Laboratory data

Researchers measured CaMn2Bi2 (trigonal La2O3-type, P-3m1, Z = 1, single crystal, 296 K, single-crystal XRD) and found that its cell volume is 141.6 Å³.